First-principles data

Task: estimate the DFT-r2SCAN result for CuZr2MoN4 (space group P321).
Answer: magnetic moment 0.0 μB/atom

Task: estimate the DFT-r2SCAN result for SrZnOS (strontium zinc oxysulfide) (space group Cmcm, No. 63).
Answer: calculated minimum direct band gap 2.99 eV

Q: What does DFT-r2SCAN give for HoSe2 (space group P4/nmm, No. 129)?
A: The Ho 5d orbital occupancy per atom is 1.9, the Se 4p orbital occupancy per atom is 4.5 and the DOS-weighted average of E − EF over occupied Se 4p states is -3.55 eV.

Q: What does DFT-r2SCAN give for Ta2Nb3 (space group Fmmm)?
A: The average Ta Bader charge is -0.04 e and the average Nb Bader charge is 0.03 e.

Task: estimate the r²SCAN+DMFT at 600 K with a fixed double counting, paramagnetic result for Ti3Ni4As4 (space group Pm, No. 6).
Answer: charge gap of the paramagnetic DMFT solution 0.0 eV, DFT+DMFT mass enhancement factor 1.22, equal-time local moment from DMFT 1.581 μB and local magnetic moment at long times in dynamical mean-field theory 0.09 μB

Task: estimate the MACE-MPA-0 (machine-learned potential) result for a neutral Al interstitial in InAlP2 (space group Aem2) (32-atom cell, from the pure elements).
Answer: ΔEf 1.8 eV

Q: What does DFT-PBEsol give for Mo2Zn (space group P-3m1, No. 164)?
A: The density of states within about 0.2 eV of the Fermi energy is 0.394 states/eV per atom, the mean carrier speed at the Fermi energy is 5.710 10⁵ m/s, the G_Hill is 69.62 GPa, the Hill Young's modulus EH is 188.8 GPa, the stiffness matrix element C11 is 357.2 GPa and the stiffness matrix element C12 is 173.3 GPa.

Task: estimate the r²SCAN+rVV10 result for C18H21O6P (space group P1, No. 1).
Answer: mean atomic volume 9 Å^3/atom
In the lab, C18H21O6P (P1) shows a volume of 9.64 Å³/atom (100 K, diffraction).

Task: estimate the r²SCAN+SOC result for Ca3Cd3CoO8 (space group R-3m, No. 166).
Answer: magnetocrystalline anisotropy energy per unit volume 0.034 MJ/m³ and anisotropy energy E_ani 0.043 meV per magnetic atom

Q: What does HSEsol give for a neutral Ir self-interstitial in Ir3RhSi4 (space group Pm, No. 6) (32-atom cell) (remark: doubtful: a label or description may not fit the structure that was computed)?
A: The density of states within about 0.4 eV of the Fermi energy is 0.233 states/eV per atom.

Q: What does HSE06 with r²SCAN's spin-orbit shift give for a HfNCl/WS2 heterobilayer?
A: The calculated bandgap of the bottom layer is 2.04 eV and the calculated bandgap of the top layer is 3.37 eV.

Q: What does DFT-r2SCAN give for MgO2 (magnesium dioxide) (space group Pa-3, No. 205) (at 600 K)?
A: The median mean free path of heat carriers is 14 nm, the median group speed of heat-conducting phonon modes is 4.5 km/s and the median relaxation time τ of the heat carriers is 3.5 ps.